Computed values

Calculations on NaTlS₂O₆ [R3m] with r²SCAN yield a highest vibration at Γ, without the longitudinal shift of 1233 cm⁻¹, a strongest Raman line between 120 and 400 cm⁻¹ of 269 cm⁻¹, a scattering efficiency of the strongest Raman line between 120 and 400 cm⁻¹ of 107.1 10⁻⁹ per cm and steradian, a scattering efficiency of all the Raman lines between 120 and 400 cm⁻¹, longitudinal ones aside of 157.8 10⁻⁹ per cm and steradian and a share of the strongest Raman line between 120 and 400 cm⁻¹ in the spectrum's area of 20 %.
Calculations on rocksalt strontium monoxide (at p = 6 GPa) with PBEsol yield a calculated band gap of 3.10 eV. In the lab, SrO (Fm-3m) at ambient pressure shows a band gap of 5.8 eV.
Calculations on D022 titanium trialuminide [I4/mmm] with EAM (force field) (remark: doubtful: it relaxed to a cell whose proportions differ from the given one's by over 8%) yield an elastic constant C44 of 24.45 GPa, a Poisson's ratio (Hill average) of 0.316, a longitudinal speed of sound in a polycrystal of 4.922 km/s, a transverse speed of sound in a polycrystal of 2.552 km/s and an elastic Debye temperature of 330.3 K. When it is measured, the C44 is 92 GPa (tetragonal, single crystal), the Poisson's ratio is 0.16 (single crystal) and the Debye temperature is 681 K (single crystal, 295 K, from elastic constants, ultrasonic velocities).
Calculations on Gd₆PdGa₂ [Immm] with r²SCAN yield a calculated band gap of 0.00 eV.
Calculations on beta1-NiZn with PBEsol yield a lattice constant a of 2.669 Å, a lattice constant c of 3.228 Å, a density of 8.962 g/cm³ and a mean distance to the nearest neighbour of 2.483 Å. When it is measured, a = 2.747, c = 3.19 Å (β1, CuAu (L1_0) type, at 50 at.% Ni, X-ray diffraction).
Calculations on Na₂NiCl₄ [Cmmm] with r²SCAN+U yield a formation energy of -1.62 eV/atom.
With r²SCAN+rVV10, we obtain for LiLaSiS₄ [Ama2] a density of 3.30 g/cm³, an energy above competing phases of -20 meV/atom and a cohesive energy of 4.93 eV/atom.
With PBE, we obtain for antifluorite Mg2Ge [Fm-3m] (remark: without LO-TO splitting) a highest zone-center phonon frequency of 249 cm-1.